optB86b-vdW gives BaTe3 (space group P-42_1m) a volume of 34.2 Å³ per atom.
r²SCAN predicts that C40 TaSi2 (space group P6_422) has a volume of 14.4 Å³ per atom. As measured, it has a volume of 14.47 Å³/atom (diffraction).
GGA-PBEsol predicts that ordered AlIn0.5Ga0.5O3 (space group P-6m2) has a volume of 11.0 Å³ per atom.
DFT-LDA gives marcasite FeS2 (-1.5% [001] uniaxial strain) a volume of 12.8 Å³ per atom. Experimentally, unstrained FeS2 (Pnnm) has a volume of 13.61 Å³/atom (diffraction).
r²SCAN gives NaCl-type ScS ((111)-plane biaxial strain: +2%) a volume of 18.0 Å³ per atom. In the lab, unstrained ScS (Fm-3m) shows a volume of 17.23 Å³/atom (diffraction).
r²SCAN predicts that MnBeP (space group Pnma) has a volume of 11.9 Å³ per atom.
PET-MAD-S 1.6 (machine-learned potential) predicts that Ru3Pt (space group Pmmm) has a volume of 13.9 Å³ per atom.
GGA-PBEsol gives zinc blende InP (space group F-43m) ((111)-plane biaxial strain: +0.75%) a volume of 25.6 Å³ per atom. As measured, unstrained InP (F-43m) has a volume of 25.41 Å³/atom (diffraction).
r2SCAN+rVV10 gives CaCl2 (space group Pbcn) a volume of 27.2 Å³ per atom. In the lab, CaCl2 (Pnnm) shows a volume of 28.09 Å³/atom (diffraction).
GGA-PBEsol gives cubic FeVSb a volume of 15.6 Å³ per atom.
GGA-PBE predicts that Al4Pt4Nd3 (space group Immm) has a volume of 20.2 Å³ per atom.
r2SCAN+rVV10 gives K3Ba2SrBi3 (space group Imm2) a volume of 46.6 Å³ per atom.
GGA-PBEsol predicts that TiCu2 (space group I4/mmm) has a volume of 12.9 Å³ per atom.
r2SCAN+rVV10 predicts that AuAl5S8 (space group F-43m) has a volume of 18.2 Å³ per atom.
r²SCAN gives Ni2LaGe (space group R-3m) a volume of 18.0 Å³ per atom.
r²SCAN predicts that fluorite-type LuH2 (at 4 GPa) has a volume of 10.0 Å³ per atom. Measurements on LuH2 (Fm-3m) at ambient pressure find a volume of 10.62 Å³/atom (diffraction).
r2SCANh gives TlIO3 (space group R3m) a volume of 18.6 Å³ per atom.
GGA-PBEsol predicts that AlRu2Mo (space group P4/mmm) has a volume of 13.9 Å³ per atom.
GGA-PBEsol gives TiCuAg2 (space group P3m1) a volume of 15.4 Å³ per atom.
GGA-PBEsol predicts that tetragonal HfSrO3 (space group I4/mcm) has a volume of 13.5 Å³ per atom.
GGA-PBE gives TiGeO4 (space group Cmmm) a volume of 10.4 Å³ per atom.
r²SCAN gives Zn25NaS25Cl (space group R3) a volume of 19.9 Å³ per atom.
r2SCAN+U gives Ni2SrO5 (space group P-1) a volume of 12.0 Å³ per atom.
GGA-PBEsol gives Ba2PI (space group R-3m) a volume of 38.7 Å³ per atom.